Simulation summary

When monoclinic HgCd3Se4 (C2/m) is calculated with r2SCAN+rVV10, the calculated band gap is 1.58 eV.

When monoclinic Ti5Pt3Si8 (Pm) is calculated with r2SCAN, the calculated band gap is 0.00 eV.

We ran HSE06 on trigonal SiC (silicon carbide) (P3m1) (uniaxial [1-100] strain of +1%) and found that its calculated band gap is 1.52 eV. Measurements on unstrained SiC (phase not stated) find a band gap of 2.3 eV (298 K, one of two polymorphs).

We ran HSE06 on monoclinic Ga2SnCl8 (C2/m) and found that its calculated band gap is 4.34 eV.

We ran r2SCAN+D4 on triclinic Ra2P2PoS5 (P-1) and found that its calculated band gap is 1.72 eV.

We ran HSE06 on LaBiTa2O8 (C2) and found that its calculated band gap is 4.71 eV.

We ran r2SCAN+rVV10 on orthorhombic BiSbS2I2 (Pmc2_1) and found that its calculated band gap is 1.92 eV.

When orthorhombic CsO (cesium peroxide) (Immm) (+2.4% (001) biaxial strain, out-of-plane dimension fixed) is calculated with HSE06@PBE, the calculated band gap is 3.25 eV.

When zincblende SiGe is calculated with PBE, the calculated band gap is 0.56 eV. In experiments on Si0.5Ge0.5 (alloy, amorphous), the optical gap is 1.43 eV (film, hydrogenated a-Si,Ge:H, about 50 at.% Ge, magnetron sputtered, Tauc plot).

When cubic diamond (carbon) ((001) biaxial strain, ε = +0.8%) is calculated with GLLB-SC, the calculated band gap is 5.01 eV. When unstrained C (diamond, Fd-3m) is measured, the band gap is 5.5 eV (bulk).

When normal spinel magnesium aluminate is calculated with GLLB-SC, the calculated band gap is 8.94 eV.

We ran PBEsol+D3(BJ) on zinc-blende BP (F-43m) and found that its calculated band gap is 1.08 eV. Experimentally, it has a band gap of 2.0 eV (300 K).

When monoclinic lithium indium chloride is calculated with HSE06, the calculated band gap is 4.91 eV.

When CsCl-type CsBr (Pm-3m) is calculated with PBE, the calculated band gap is 4.63 eV. As measured, it has a band gap of 7.3 eV.

We ran WC on tetragonal ZrS2 (zirconium disulfide) (P4_2/nmc) and found that its calculated band gap is 0.70 eV. In the lab, ZrS2 (P-3m1) shows a band gap of 1.7 eV.

We ran PBE on rhombohedral SnSiO3 (R32) (remark: doubtful: the gap is so narrow that the bands may be crossed or inverted) and found that its calculated band gap is 0.04 eV.